First-principles data

formula & symmetry & system & functional & calculated band gap [eV] & expt. \\
\hline
monoclinic Cd₂HgO₃ & C2/m & - & PBEsol & 0.00 & - \\
tetragonal La₅MgS₈ & I-4 & - & r2SCAN & 0.00 & - \\
tetragonal ordered Ta₀.₅Nb₀.₅O₂ & I4₁ & - & HSE06 & 1.22 & - \\
cubic LiTiRhSi & F-43m & - & HSE06 & 1.84 & - \\
trigonal AgMoTeO₆ & P-31c & - & HSE06 & 1.67 & - \\
triclinic BaNiUS₄ & P-1 & - & HSE06 & 1.49 & - \\
Ba3In9Sn2 & Immm & - & r2SCAN & 0.00 & - \\
monoclinic MnWO₄ & P2/c & on the r2SCAN+U structure & HSE06 & 3.34 & - \\
orthorhombic WP₂ & Cmc2₁ & +2% biaxial strain in the (100) plane, other dimensions held & HSE06 & 0.00 & unstrained WP2 (Cmc21): band gap = 0 eV (a metal, no gap) \\
Zn3AsAt3 & Pm & - & HSE06 & 1.86 & - \\
AgGaSeS & Cc & - & r2SCAN & 1.20 & AgGaSeS (alloy, I-42d): band gap = 2.33 eV (nanostructure, UV-vis absorption edge extrapolation) \\
rhombohedral ZnNiPt₃O₈ & R-3m & - & r²SCAN+U & 2.35 & - \\
rhombohedral La₂TeI₂ & R-3m & - & optB86b-vdW & 0.00 & - \\
orthorhombic MnVSb₂O₈ & Cmmm & - & r²SCAN+U & 0.83 & - \\
Tl4CdU3O12 & Im-3m & - & HSE06 & 2.99 & - \\
tetragonal Hf₄CoNi₃Ge₄ & I-42m & - & PBEsol & 0.00 & - \\